MgHfRh₂ (P4/mmm) by r2SCAN => quadrupole asymmetry parameter for rhodium 0.00
ordered In₀.₅Ga₀.₅Sb (Pna2₁) by QSGW => calculated electronic band gap 0.61 eV [experiment: In0.5Ga0.5Sb (alloy, F-43m): band gap 0.43 eV]
Y₃Ni₂In₃ (P-62m) by r2SCAN => average Bader volume of Y 16.1 Å^3, average Bader volume of Ni 21.4 Å^3, average Bader volume of In 28.3 Å^3
ordered W₀.₅Mo₀.₅N (P-6m2), lattice parameters set to NbMoN₂ values by PBEsol (remark: doubtful: the result may have an error that comes from the set-up or the analysis) => bulk elastic modulus 343 GPa
Ti₂Nb₅ (R-3m) by PBEsol => lowest zone-centre optic mode frequency (negative when imaginary) 66.44 cm-1
Li₃SrAlO₄ (P-1) by an estimate of Ce³⁺'s light (PBEsol ΔSCF and a learned potential's force constants, scaled to measurement) => estimated Ce³⁺ 5d→4f emission energy 2.63 eV
sinoite (Si₂N₂O) by PBEsol => calculated largest energy gap near the Fermi level 4.935 eV, calculated E_gap (HOMO-LUMO) 4.935 eV
Tl₂ZrBr₂Cl₄ (C2/m) by r²SCAN+rVV10 => energy spacing of the two uppermost valence bands 0.08 eV
Pt2Si (P-62m), +4.5% shear strain between [1-100] and [0001] by r2SCAN => calculated electronic band gap 0.00 eV
TmMo₆Se₈ (R-3), (11-20) slab, outermost layer Se, subsurface Se and Mo by r2SCAN => mean of the two principal surface stresses (tension positive) 1.2 N/m
BaRh₃GeB (Cmcm) by r2SCAN => Ba 5d contribution to N(E_F) in states per eV per Ba atom 0.14, Rh 4d contribution to N(E_F) in states per eV per Rh atom 0.37, Ge 4s contribution to N(E_F) in states per eV per Ge atom 0.029, Ge 4p contribution to N(E_F) in states per eV per Ge atom 0.29, B 2p contribution to N(E_F) in states per eV per B atom 0.16
CaFe2O4-type SrSc₂O₄, antisite Sr on the Sc sublattice, 4c site (0.07, 0.25, 0.39) by HSE06 (remark: further charges may be stable) => charge-state transition level (0/-1) referenced to the VBM 0.69 eV, charge-state transition level (0/-1) under the CBM 4.46 eV